Crystal  Space group  System  Method  Result  expt.
In₂O(PO₄)  P-1, No. 2  substitutional S impurity at the O site, 2i site at (0.26, 0.99, 0.04)  r2SCAN with HSE06 band edges  photoluminescence linewidth at 300 K for recombination of a conduction-band electron with the defect in charge state +1 0.59 eV  -
In₃Al₂Sb₂As₃  R3m, No. 160  uniaxially strained by +1% along [1-100]  PET-MAD-S 1.6 (machine-learned potential)  average volume per atom 28.8 Å^3/atom  -
θ-aluminium oxide  C2/m, No. 12  substitutional N impurity at the O site  PBE0  charge-state transition level (2+/3+) referenced to the VBM 0.79 eV; charge-state transition level (+/2+) referenced to the VBM 0.96 eV; charge-state transition level (0/+) referenced to the VBM 1.69 eV; charge-state transition level (-/0) referenced to the VBM 3.05 eV  -
Sr₂FeTaO₆  P4/mmm, No. 123  +1% isotropic strain within the (001) plane  PBEsol  average volume per atom 12.5 Å^3/atom  unstrained Sr2FeTaO6 (P21/c): volume 12.57 Å³/atom (diffraction)
SrCaSn₂O₆  Pmc2₁, No. 26  -  r²SCAN  mean on-site force constant Φii of Sr 138 N/m; mean on-site force constant Φii of Ca 106 N/m; mean on-site force constant Φii of Sn 424 N/m; mean on-site force constant Φii of O 187 N/m  -
InAl2As3  Cc  C on As's site, site 4a at 0.13 0.26 0.87, in the growth that favours it most  r2SCAN+rVV10 with HSE06 band edges  ΔHf (EF = E_VBM + Eg/2) 1.36 eV  -
CaAgAu4In2  R-3m  -  r²SCAN  bulk modulus K 59 GPa  -
MgZr(BO3)2  R-3  -  r2SCAN shifted to the HSE06 gap  refractive index in the long-wavelength limit 1.80; ε_inf 3.24; refractive index n (λ = 589 nm) 1.82; birefringence Δn at long wavelengths 0.064; optical anisotropy Δn (589 nm) 0.066; Vd 53  -
Cs4PdP2Se8  P21/c  -  r2SCAN+rVV10  electron effective mass for density of states calculations 5.9 m_e; effective density of states in the conduction band at 300 K 3.6e+20 per cm³; energy separation between the two lowest conduction bands 0.00 eV; effective hole mass 2.3 m_e; DOS effective mass m*_DOS (holes) 3.1 m_e; effective DOS Nv (T = 300 K) 1.4e+20 per cm³  -
CaCO3  Ama2  -  HSE06  calculated lowest direct band-gap energy E_dir 7.039 eV  -
wurtzite-stannite Cu₂HgGeS₄  -  -  HSE06 + SOC  Sa (undoped, 900 K) -455 μV K⁻¹; undoped b-axis Seebeck coefficient at 900 K -475 μV K⁻¹; undoped thermopower at 900 K with ∇T along c -508 μV K⁻¹  -
C14H14N2O  P-1  -  r2SCAN+rVV10  elastic constant C44 6.9 GPa; elastic constant C55 4.0 GPa; elastic constant C66 9.4 GPa; elastic constant C14 1.1 GPa; elastic constant C15 0.5 GPa; elastic constant C16 0.5 GPa  -
Mg₄TiN₄  P-1, No. 2  Ti vacancy, defect formation energy minimized over growth conditions  r2SCAN with HSE06 band edges  E_f(q = +4, EF = E_VBM) 0.92 eV; E_f(q = +3, EF = E_VBM) 2.06 eV; E_f(q = +2, EF = E_VBM) 2.84 eV; E_f(q = +1, EF = E_VBM) 4.10 eV; E_f(q = -1, EF = E_VBM) 8.54 eV  -
BaSr3Ti4O12  Amm2  -  r²SCAN  average volume per atom 12.2 Å^3/atom  -
LiCu₂AsSe₄  I-42m, No. 121  -  r²SCAN  average Bader volume of Li 3.9 Å³; average Bader volume of Cu 15.3 Å³; average Bader volume of As 19.0 Å³; average Bader volume of Se 31.0 Å³  -
Ca3Cu2Zn2As4  P-3m1  interstitial H, in the growth that favours it most  r2SCAN with HSE06 band edges  E_f(q = +1, EF = E_VBM) 1.95 eV; E_f(q = 0, EF = E_VBM) 1.25 eV; E_f(q = -1, EF = E_VBM) 1.26 eV  -